Sr3RuO5 (Pnnm) by DFT-r2SCAN -> atomic volume 14.6 A^3/atom
chalcopyrite copper indium diselenide by DFT-r2SCAN -> atomic volume 24.6 A^3/atom; vs experimental value: volume = 24.24 Å³/atom (diffraction)
ZrTi2Nb (P4/mmm) by DFT-r2SCAN -> atomic volume 19.3 A^3/atom
Ba3Mg4In4 (Immm) by DFT-r2SCAN -> atomic volume 31.9 A^3/atom